Calculations on rhombohedral Sn2TeI2 (R-3m, No. 166) (temperature: 300) with self-consistent phonons (a learned potential corrected by r2SCAN+rVV10, on DFT's structure as the potential relaxed it when warm) yield a lowest static frequency in the superlattice at 300 K by SCPH in a potential corrected to r2SCAN of 11 cm⁻¹, a static frequency of the softest mode that doubles the cell at 300 K by SCPH in a potential corrected to r2SCAN of 11 cm⁻¹, a static frequency of the lowest optical mode at Γ at 300 K by SCPH in a potential corrected to r2SCAN of 41 cm⁻¹, a static frequency of the lowest optical mode at Γ, if it's polar, at 300 K by SCPH in a potential corrected to r2SCAN of 41 cm⁻¹, an anharmonicity σ, with zero-point motion, at 300 K by SCPH in a potential corrected to r2SCAN of 0.37 and a volume at 300 K by SCPH in a potential corrected to r2SCAN of 38.00 Å³ per atom.
Calculations on trigonal Ba2LaN2H (P-3m1, No. 164) (temperature: 300) with self-consistent phonons (a learned potential corrected by r2SCAN, on DFT's structure as the potential relaxed it when warm) yield a lowest static frequency in the superlattice at 300 K by SCPH in a potential corrected to r2SCAN of -21 cm⁻¹, a static frequency of the softest mode that doubles the cell at 300 K by SCPH in a potential corrected to r2SCAN of -21 cm⁻¹, a static frequency of the lowest optical mode at Γ at 300 K by SCPH in a potential corrected to r2SCAN of -19 cm⁻¹, a static frequency of the lowest optical mode at Γ, if it's polar, at 300 K by SCPH in a potential corrected to r2SCAN of -19 cm⁻¹, an anharmonicity σ at 300 K by SCPH in a potential corrected to r2SCAN of 0.44 and a volume at 300 K by SCPH in a potential corrected to r2SCAN of 22.06 Å³ per atom.
With self-consistent phonons (a learned potential corrected by r2SCAN, on DFT's structure as the potential relaxed it when warm), we obtain for tetragonal NaBF4 (I-42m, No. 121) (temperature: 300) a lowest static frequency in the superlattice at 300 K by SCPH in a potential corrected to r2SCAN of 50 cm⁻¹, a static frequency of the softest mode that doubles the cell at 300 K by SCPH in a potential corrected to r2SCAN of 53 cm⁻¹, a static frequency of the lowest optical mode at Γ at 300 K by SCPH in a potential corrected to r2SCAN of 108 cm⁻¹, a static frequency of the lowest optical mode at Γ, if it's polar, at 300 K by SCPH in a potential corrected to r2SCAN of 108 cm⁻¹, an anharmonicity σ at 300 K by SCPH as relaxed by a learned potential corrected to r2SCAN of 0.29 and a volume at 300 K by SCPH in a potential corrected to r2SCAN of 12.02 Å³ per atom. When NaBF4 (Cmcm) is measured, the volume is 12.11 Å³/atom (diffraction).